In experiments on CH6N4O4 (P21/c) at ambient pressure, the volume is 9.09 Å³/atom (296 K, diffraction). Within PET-MAD-S 1.6+D3(BJ) (machine-learned potential), CH6N4O4 (No. 14) (P = 2 GPa) is found to have a volume of 7.9 Å³ per atom.